crystal	space group	case	method	remark	result	lab value
spinel MnCr$_{2}$S$_{4}$	#227	-	r2SCAN	-	G 37 GPa; tensile modulus 97 GPa	-
apatite-type Ca$_{5}$V$_{3}$O$_{12}$F	-	-	r2SCAN	-	shortest V–O distance 1.70 Å; shortest Ca–O distance 2.33 Å; shortest Ca–F distance 2.34 Å	-
monoclinic Tl$_{2}$Sr(TeO$_{3}$)$_{2}$	#12	-	r2SCAN+rVV10	-	E$_{f}$ -1.47 eV atom⁻¹	-
monoclinic La$_{2}$Ni$_{2}$I	#5	-	r2SCAN	-	density 6.58 g cm⁻³; formation energy ΔE$_{cp}$ relative to the most competing phases -71 meV/atom; atomization energy per atom 4.47 eV atom⁻¹; DOS at the Fermi level 0.65 per eV per atom	-
bromellite (BeO)	-	defect pair of a boron dopant on a beryllium site and a boron dopant on a beryllium site	r2SCAN	-	lowest calculated energy vs. the NN pair (charge +2, separation 3.8 Å) -0.28 eV	-
rhombohedral AlVO$_{3}$	#148	-	HSE06	-	average volume per atom 9.3 Å³ per atom	-
Y4PtGa12	Im-3m	-	r2SCAN	-	density 7.31 g cm⁻³; formation energy ΔE$_{cp}$ relative to the most competing phases 0 meV/atom; atomization energy per atom 3.98 eV atom⁻¹; DOS at the Fermi level 0.19 per eV per atom	-
trigonal MnPdTeO$_{6}$	#163	-	r2SCAN+U	-	root mean square atomic displacement (O, ∥ c, 298 K) 0.081 Å; rms vibrational amplitude of oxygen in a direction perpendicular to c at 298 K 0.075 Å	-
monoclinic ordered SnS$_{0.25}$Se$_{0.75}$	#12	-	LDA	-	calculated band-gap energy 0.00 eV	SnS0.25Se0.75 (alloy, Pnma): band gap 0.99 eV (77 K)
MgRh4Zn2In	P4/mmm	-	r2SCAN	-	main component V$_{zz}$ of the EFG tensor at Mg 0.10 ×10²¹ V/m²; Mg-site field-gradient asymmetry parameter 0.00; magnitude of e²qQ/h at the Mg site 0.470 MHz; highest zero-field quadrupole resonance frequency of the Mg nuclei 0.141 MHz; main component V$_{zz}$ of the EFG tensor at In 0.41 ×10²¹ V/m²; In-site field-gradient asymmetry parameter 0.00	-
Pd5Cu2Al	Pbam	-	r2SCAN	-	Bader volume averaged over Pd sites 16.6 Å^3; Bader volume averaged over Cu sites 11.1 Å^3; Bader volume averaged over Al sites 5.6 Å^3	-
Si-terminated FeSi-type CoSi (111)–CoAl (110) interface	-	-	r2SCAN+rVV10	-	work of separation 3.59 J/m²; adhesion work (no more than twice the surface energy of the metal) 3.59 J/m²; Young's contact angle 70 degrees; interfacial distance 1.48 Å	-
α-quartz-type AlPO$_{4}$	-	-	r2SCAN	signs depend on the cell's orientation	e$_{11}$ component of the piezoelectric stress tensor 0.16 C/m²; e$_{14}$ component of the piezoelectric stress tensor 0.03 C/m²	piezoelectric coefficient e14 0.13 C/m² (berlinite, single crystal)
CaBe2Ge2-type BaPt$_{2}$As$_{2}$(102) surface	-	-	r2SCAN	-	workfunction 3.94 eV	-
CdZnSe2	I-42d	-	r2SCAN+rVV10	without LO-TO splitting	highest phonon wavenumber at q = 0 (without LO–TO splitting) 220 cm⁻¹	-
SnGeMoO6	P42nm	-	r2SCAN	-	root mean square atomic displacement (O, ∥ c, 298 K) 0.063 Å; rms vibrational amplitude of oxygen in a direction perpendicular to c at 298 K 0.074 Å	-
CaGd2O4	Pnma	-	r2SCAN and HSE06	-	highest LO frequency of the IR-active modes 631 cm⁻¹	-
tetragonal Mg$_{2}$YCo$_{2}$	#139	-	HSE06	-	E$_{f}$ -0.01 eV atom⁻¹	-
monoclinic CmPO$_{4}$	#14	-	r2SCAN	-	hole effective mass m$_{h}$* at 11° from the (100) normal 6.4 m0; hole effective mass along [010] 16 m0; hole band mass in a direction inclined at 11° to [001] 17 m0	-
orthorhombic Ag$_{2}$PSe$_{3}$	#19	-	r2SCAN	-	elastic constant C$_{11}$ 72.1 GPa; elastic constant C$_{12}$ 26.9 GPa; elastic constant C$_{13}$ 21.0 GPa; elastic constant C$_{22}$ 57.5 GPa; elastic constant C$_{23}$ 23.6 GPa; elastic constant C$_{33}$ 40.4 GPa	-
monoclinic Ca$_{3}$Ag$_{4}$Zn$_{4}$	#12	-	r2SCAN	-	Fermi-level density of states 0.46 per eV per atom	-
tetragonal Sr$_{3}$Ag$_{2}$Fe$_{2}$O$_{5}$S$_{2}$	#139	-	r2SCAN	-	shortest Fe–O distance 1.87 Å; shortest Sr–O distance 2.53 Å; shortest Ag–S distance 2.69 Å	-
melt-quenched amorphous HfSiO (atomic ratio Hf:Si:O = 16.7:16.7:66.7)	-	lutetium dopant on a hafnium site, mean of the individual site values	HSE06	this method missed its lab check; a learned potential made the glass; only 1 of 6 sites gave a value	vertical charge transition level above the VBM, charge -1 to 0 0.16 eV; E$_{c}$ − E$_{vert}$(-1→0) 5.72 eV	-
orthorhombic BaNiGe	#62	-	r2SCAN	-	absorption cross section per unit volume of a small sphere in water from 400 to 700 nm 23 μm²/μm³; absorption cross section per unit volume of a small sphere in water from 700 to 1350 nm 8.0 μm²/μm³	-